Calculated properties

With WC, we obtain for K3AgO2 (space group Pn-3m) (4 GPa) (remark: doubtful: the gap is so narrow that the bands may be crossed or inverted) a computed E_g of 0.1 eV.
With HSE06, we obtain for BeZnS2 (space group R3m) a computed E_g of 3.8 eV.
Calculations on CuAu-ordered GaAlAs2 (space group P-4m2) with HSE06+D3 yield a computed E_g of 2.0 eV.
With HSE06, we obtain for zinc-blende ZnS (+2% (001) biaxial strain, out-of-plane dimension fixed) a computed E_g of 3.3 eV. As measured, unstrained ZnS (β, zincblende, F-43m) has a band gap of 3.84 eV.
With HSE06, we obtain for V2MoO8 (space group Pmmn) a computed E_g of 2.4 eV.
With r2SCAN, we obtain for Sc2Zr4TiIr3 (space group P4/mbm) a computed E_g of 0.0 eV.
With PBEsol, we obtain for PbSnTe2 (space group P4/mmm) a computed E_g of 0.0 eV.
Calculations on Ba3Ge2C6H3 (space group P-6m2) with r2SCAN yield a computed E_g of 0.0 eV.
With PBEsol, we obtain for YInGa4Al2N8 (space group Pm) (uniaxial strain ∥ [100]: +2.4%) a computed E_g of 1.4 eV.
With rev-vdW-DF2, we obtain for strontium hydride bromide (space group P4/nmm) a computed E_g of 3.7 eV.
Calculations on LiCdBSe3 (space group Cc) with DD-r2SCANH with spin-orbit coupling yield a computed E_g of 3.8 eV.
With HSE06+D3, we obtain for bismuth tellurobromide (space group P3m1) a computed E_g of 1.6 eV. As measured, it has a band gap of 0.6 eV (CdI2 type, approximate value).
With HSE06@PBE, we obtain for a two-dimensional crystal of r-boron nitride (5 monolayers) a computed E_g of 5.2 eV. In the lab, BN (R3m) shows an optical gap of 6.15 eV (film, 1 layer, 4 K, deep-UV reflectance contrast).
Calculations on 2H-tin disulfide (uniaxial strain ∥ [1-100]: -2.25%) with GW (G0W0@PBE) (remark: doubtful: the step to a band edge, which was taken from another method's bands, may not hold here) yield a computed E_g of 1.9 eV. Measurements on unstrained SnS2 (CdI2 type, P-3m1) find a band gap of 2.21 eV (single crystal, 300 K, indirect, allowed transitions, optical absorption).
Calculations on LaMgIn (space group P-62m) with r2SCAN yield a computed E_g of 0.0 eV.
Calculations on zinc-blende aluminum antimonide (uniaxial strain ∥ [110]: -1.5%) with rSCAN yield a computed E_g of 1.3 eV. When unstrained AlSb (zincblende, F-43m) is measured, the band gap is 1.63 eV.
With PBEsol, we obtain for rock-salt YAs (space group Fm-3m) a computed E_g of 0.0 eV.
With HSE06@PBE, we obtain for CaC2-type barium peroxide (10 GPa) a computed E_g of 3.8 eV.
With DD-r2SCANH with spin-orbit coupling, we obtain for zinc titanium nitride (space group I-42d) a computed E_g of 2.9 eV.
Calculations on the (11-20) surface plane of MnFeTe2 (space group P-3m1) (4.1 Å thick layer) with PBE yield a computed E_g of 0.0 eV.
With r2SCAN, we obtain for Pb3MgNb2O9 (space group Cmmm) a computed E_g of 2.4 eV. Experimentally, Pb3MgNb2O9 (alloy, Pm-3m) has a band gap of 3.41 eV (spectroscopic ellipsometry).
With r2SCAN, we obtain for LaIrInSnGe (space group P4/nmm) a computed E_g of 0.0 eV.
With HSE06@PBE, we obtain for ordered Cd0.5Zn0.5Te (space group P-4m2) a computed E_g of 1.7 eV.
Calculations on Y2Mo10Rh3 (space group I4/mmm) with PBEsol yield a computed E_g of 0.0 eV.